When K3Sn5Cl3F10 (Cmcm, 84 atoms per cell, 173 K, diffraction) is measured, the volume of the conventional unit cell is 1699 Å³.
Researchers measured GaAs (zinc blende, F-43m, 8 atoms per cell) and found that its volume of the conventional unit cell is 180.6 Å³.
Researchers measured K2MnSe2O6 (R-3m, hexagonal axes, Z = 3, diffraction) and found that its volume of the conventional unit cell is 509.7 Å³.
Researchers measured Nd2MgGe2 (P4/mbm, Z = 2, X-ray diffraction) and found that its volume of the conventional unit cell is 239.4 Å³.
When Li2H4C5O7 (C2/c, 72 atoms per cell, 293 K, diffraction) is measured, the volume of the conventional unit cell is 722.8 Å³.
Researchers measured SmGe2Ru2 (I4/mmm, Z = 2, diffraction) and found that its volume of the conventional unit cell is 178.8 Å³.
Researchers measured HfGeO4 (I41/a, 24 atoms per cell, diffraction) and found that its volume of the conventional unit cell is 248.1 Å³.
When ZnP2 (tetragonal, P41212, 24 atoms per cell) is measured, the volume of the conventional unit cell is 479.4 Å³.
When Eu2Pb (Pnma, Z = 4, diffraction) is measured, the volume of the conventional unit cell is 426.3 Å³.
Researchers measured SiI4 (Pa-3, Z = 8, diffraction) and found that its volume of the conventional unit cell is 1722 Å³.
When FeH12C2N2Cl4 (Pccn, 84 atoms per cell, 250 K, diffraction) is measured, the volume of the conventional unit cell is 989.1 Å³.
When Ti5Re24 (I-43m, Z = 2, diffraction) is measured, the volume of the conventional unit cell is 886.4 Å³.
Researchers measured PbTiO3 (tetragonal perovskite, P4mm, 5 atoms per cell) and found that its volume of the conventional unit cell is 63.08 Å³.
When Na4Al3Si3IO12 (P-43n, Z = 2, 293 K, diffraction) is measured, the volume of the conventional unit cell is 736.8 Å³.
Researchers measured Hf (hcp, P63/mmc, 2 atoms per cell, 298 K) and found that its volume of the conventional unit cell is 44.96 Å³.
Researchers measured TlPS3 (Immm, 20 atoms per cell, diffraction) and found that its volume of the conventional unit cell is 493 Å³.